r²SCAN+rVV10 gives AuBaAs in P-6m2 a shear modulus μ of 34.7 GPa, a modulus of elasticity of 87.5 GPa, a transverse contraction ratio of 0.26, a density of 8.37 g/cc, a bulk modulus (K) of 59.4 GPa and a universal anisotropy index A^U of 0.29.
r²SCAN+rVV10 gives C14H20N2O10 in P-1 a shear modulus μ of 9.2 GPa, a modulus of elasticity of 23.2 GPa, a transverse contraction ratio of 0.26, a density of 1.63 g/cc, a bulk modulus (K) of 14.3 GPa and a universal anisotropy index A^U of 3.1.
r2SCAN predicts that Mn2Ba2S5 in P4/mmm has a shear modulus μ of 18.6 GPa, a modulus of elasticity of 50.0 GPa, a transverse contraction ratio of 0.35, a density of 4.17 g/cc, a bulk modulus (K) of 51.5 GPa and a universal anisotropy index A^U of 1.9.
r2SCAN gives Al9Ru2Ba in P6/mmm a shear modulus μ of 42.6 GPa, a modulus of elasticity of 109 GPa, a transverse contraction ratio of 0.28, a density of 4.17 g/cc, a bulk modulus (K) of 83.4 GPa and a universal anisotropy index A^U of 0.90.
r²SCAN+rVV10 gives Be4TeSe3 in Pmm2 a shear modulus μ of 53 GPa and a modulus of elasticity of 128 GPa.
r2SCAN predicts that BiHg2Ca in I4/mmm has a shear modulus μ of 11 GPa and a modulus of elasticity of 30 GPa.
r2SCAN predicts that HfCoCuS4 in Imma has a shear modulus μ of 43.0 GPa, a modulus of elasticity of 113 GPa, a transverse contraction ratio of 0.31, a density of 5.76 g/cc, a bulk modulus (K) of 101 GPa and a universal anisotropy index A^U of 0.22.
r²SCAN+U gives magnesium dititanate (MgTi2O5) in C2/c a shear modulus μ of 90 GPa and a modulus of elasticity of 230 GPa. Experiment gives MgTi2O5 (Cmcm) a Young's modulus of 250 GPa (298 K).
r²SCAN+U predicts that Co2Bi2O7 in Fd-3m has a shear modulus μ of 101 GPa, a modulus of elasticity of 259 GPa, a transverse contraction ratio of 0.28, a density of 8.73 g/cc, a bulk modulus (K) of 198 GPa and a universal anisotropy index A^U of 0.00.
r2SCAN gives Zn2AgMgBa in Imm2 a shear modulus μ of 12.4 GPa, a modulus of elasticity of 33.7 GPa, a transverse contraction ratio of 0.36, a density of 5.49 g/cc, a bulk modulus (K) of 41.4 GPa and a universal anisotropy index A^U of 1.1.
r²SCAN+rVV10 gives C14H18Br2N2Pd in P-1 a shear modulus μ of 6.1 GPa, a modulus of elasticity of 15.7 GPa, a transverse contraction ratio of 0.29, a density of 2.17 g/cc, a bulk modulus (K) of 11.3 GPa and a universal anisotropy index A^U of 3.1.
r2SCAN predicts that HfZrAs2 in P63mc has a shear modulus μ of 71.8 GPa, a modulus of elasticity of 182 GPa, a transverse contraction ratio of 0.27, a density of 8.65 g/cc, a bulk modulus (K) of 130 GPa and a universal anisotropy index A^U of 0.94.
r2SCAN gives AlNi6Fe in Fm-3m a shear modulus μ of 105 GPa and a modulus of elasticity of 270 GPa.
r2SCAN gives Nb5Ge3C in P63/mcm a shear modulus μ of 112 GPa, a modulus of elasticity of 283 GPa, a transverse contraction ratio of 0.26, a density of 8.36 g/cc, a bulk modulus (K) of 193 GPa and a universal anisotropy index A^U of 0.05.
r2SCAN predicts that ε-SnCu3 in Pmmn has a shear modulus μ of 45.4 GPa, a modulus of elasticity of 121 GPa, a transverse contraction ratio of 0.34, a density of 9.16 g/cc, a bulk modulus (K) of 123 GPa and a universal anisotropy index A^U of 0.40. In experiments on it, the shear modulus is 46.7 GPa (ultrasonic pulse-echo), the Young's modulus is 108.3 GPa (293 K, static compression test), the Poisson's ratio is 0.32 (ultrasonic pulse-echo), the density is 8.9 g/cm³ (orthorhombic Cu3Ti type) and the bulk modulus is 113.8 GPa (ultrasonic pulse-echo).
r²SCAN+rVV10 gives Ba2ZnP2 in Ibam a shear modulus μ of 22.8 GPa, a modulus of elasticity of 58.9 GPa, a transverse contraction ratio of 0.29, a density of 4.73 g/cc, a bulk modulus (K) of 46.6 GPa and a universal anisotropy index A^U of 0.48.
r2SCAN predicts that Ni2H in P-3m1 has a shear modulus μ of 82.2 GPa, a modulus of elasticity of 218 GPa, a transverse contraction ratio of 0.33, a density of 8.53 g/cc, a bulk modulus (K) of 212 GPa and a universal anisotropy index A^U of 0.24.
r2SCAN predicts that graţianite (MnBi2S4) has a shear modulus μ of 13.8 GPa, a modulus of elasticity of 36.3 GPa, a transverse contraction ratio of 0.32, a density of 5.94 g/cc, a bulk modulus (K) of 31.3 GPa and a universal anisotropy index A^U of 11.
r2SCAN predicts that Ti5ZrN4 in C2/m has a shear modulus μ of 121 GPa, a modulus of elasticity of 305 GPa, a transverse contraction ratio of 0.26, a density of 5.39 g/cc, a bulk modulus (K) of 212 GPa and a universal anisotropy index A^U of 0.29.
r2SCAN predicts that Al4CoLa in Pmma has a shear modulus μ of 65 GPa and a modulus of elasticity of 156 GPa.
r²SCAN+rVV10 predicts that TlLa3 in Pm-3m has a shear modulus μ of 22 GPa and a modulus of elasticity of 56 GPa.
r2SCAN predicts that NbCoAs in Pnma has a shear modulus μ of 97 GPa and a modulus of elasticity of 253 GPa.
r2SCAN predicts that Hf3CP in Cmcm has a shear modulus μ of 114 GPa, a modulus of elasticity of 282 GPa, a transverse contraction ratio of 0.24, a density of 12.1 g/cc, a bulk modulus (K) of 178 GPa and a universal anisotropy index A^U of 0.36.
r2SCAN gives Ag3Pd2La in P6/mmm a shear modulus μ of 38.2 GPa, a modulus of elasticity of 102 GPa, a transverse contraction ratio of 0.34, a density of 9.41 g/cc, a bulk modulus (K) of 105 GPa and a universal anisotropy index A^U of 0.13.